{"formula": "Ba2HgZnN2", "sg": "I4/mmm, tetragonal", "xc": "DFT-r2SCAN", "mass density [g/cm3]": 7.62, "decomposition energy (negative if stable) [meV/atom]": 541, "cohesive energy [eV/atom]": 2.64}
{"formula": "LuCu2Si2", "sg": "I4/mmm", "xc": "rev-vdW-DF2", "N(E) within ~0.2 eV of E_F [states/eV per atom]": 0.203}
{"formula": "half-Heusler TiNiSn", "sg": "F-43m, cubic", "xc": "DFT-PBEsol", "volume [A^3/atom]": 16.9, "lab value": "volume = 17.44 Å³/atom (diffraction)"}
{"formula": "dolomite-type SrB2SnO6", "sg": "R-3", "xc": "HSE06@PBE", "calculated bandgap energy [eV]": 5.70}
{"formula": "CsF3", "sg": "Pa-3, cubic", "xc": "DFT-r2SCAN", "mass density [g/cm3]": 3.27, "decomposition energy (negative if stable) [meV/atom]": 26, "cohesive energy [eV/atom]": 2.38}
{"formula": "SrThN2", "sg": "R-3m, rhombohedral", "xc": "DFT-r2SCAN", "formation energy [eV/atom]": -1.53}
{"formula": "Heusler ScPd2Sn", "sg": "Fm-3m, cubic", "xc": "DFT-PBEsol", "remark": "without LO-TO splitting", "highest-frequency Γ mode without LO–TO splitting [1/cm]": 211}
{"formula": "β-brass (CuZn)", "sg": "Pm-3m, cubic", "case": "under 4 GPa pressure", "xc": "DFT-PBEsol", "electron-phonon interaction constant lambda": 0.286, "electron mean free path at 300 K [nm]": 18.37}
{"formula": "Ca2PCl", "sg": "R-3m", "xc": "DFT-PBEsol", "lowest optical phonon frequency at Γ (imaginary shown as negative) [1/cm]": 95.19, "mean electronic dielectric constant ε_∞": 5.747, "κ_l,avg (300 K) [W/m·K]": 2.414, "lattice thermal conductivity perpendicular to the c axis at 300 K [W/m·K]": 2.815, "κ_ph ∥ c at 300 K [W/m·K]": 1.612, "orientation-averaged phonon thermal conductivity at 300 K for isotopically pure material [W/m·K]": 2.457}
{"formula": "NaFeO2·H2O", "sg": "P212121, orthorhombic", "xc": "r²SCAN+rVV10", "mass density [g/cm3]": 3.07, "decomposition energy (negative if stable) [meV/atom]": 25, "cohesive energy [eV/atom]": 4.23}
{"formula": "ScNi4B", "sg": "P6/mmm, hexagonal", "xc": "DFT-r2SCAN", "mass density [g/cm3]": 7.03, "decomposition energy (negative if stable) [meV/atom]": 12, "cohesive energy [eV/atom]": 5.25, "DOS(E_F) [per eV per atom]": 0.41}
{"formula": "In2TeO6", "sg": "P321", "xc": "r²SCAN, with faces that a learned potential relaxed and DFT didn't", "E_form of a 5 nm particle from MLFF-relaxed slabs not re-relaxed in DFT [eV/atom]": -1.432}
{"formula": "KLiTiS3", "sg": "C2/c", "xc": "the RPA on the volume (on PBEsol's orbitals)", "RPA equilibrium volume [A^3/atom]": 21.83}
{"formula": "CoGaS2Cl", "sg": "C222, orthorhombic", "xc": "DFT-r2SCAN", "mass density [g/cm3]": 3.52, "decomposition energy (negative if stable) [meV/atom]": 31, "cohesive energy [eV/atom]": 3.77}
{"formula": "La3CO2I3", "sg": "P-1, triclinic", "xc": "DFT-r2SCAN", "calculated bandgap energy [eV]": 0.63}
{"formula": "cubic ReO3", "case": "(001) biaxial strain, ε_∥ = +2.4%, ε_⊥ = 0", "xc": "DFT-PBE", "mean Fermi velocity ⟨v_F⟩ [10⁵ m/s]": 8.295, "total energy per atom referenced to zero strain [meV/atom]": 30.67, "mean in-plane stress (negative in compression) [GPa]": 14.17}
{"formula": "Hf6ZrInN8", "sg": "Fm-3m, cubic", "xc": "PET-OMAD-S (machine-learned potential)", "polycrystalline transverse sound velocity [km s⁻¹]": 3.369, "Debye temperature from elastic constants [K]": 493.1}
{"formula": "wolframite-type InTaO4", "case": "using the YTaO4 cell parameters", "xc": "DFT (LDA)", "effective mass of electrons [m0]": 1.08}
{"formula": "H-phase Ti2AlC", "case": "ε_biax = +2% in the (0001) plane", "xc": "vdW-DF", "N(E) within ~0.2 eV of E_F [states/eV per atom]": 0.337}
{"formula": "NaLiCu2O4", "sg": "P-1", "xc": "DFT-r2SCAN", "static dielectric constant κ": 14.3}
{"formula": "LiMgPdSn", "sg": "F-43m", "xc": "optB88-vdW", "lowest optical phonon frequency at Γ (imaginary shown as negative) [1/cm]": 121.4}
{"formula": "NaHI2", "sg": "R-3m, rhombohedral", "xc": "DFT-PBE", "K_0 [GPa]": 10}
{"formula": "Ce2Mn2Zn15", "sg": "R-3m", "xc": "DFT-r2SCAN", "mass density [g/cm3]": 7.41, "decomposition energy (negative if stable) [meV/atom]": 7, "cohesive energy [eV/atom]": 2.17, "DOS(E_F) [per eV per atom]": 0.45}
{"formula": "Cs3LaF6", "sg": "R-3, rhombohedral", "xc": "DFT-r2SCAN", "volume [A^3/atom]": 27.9}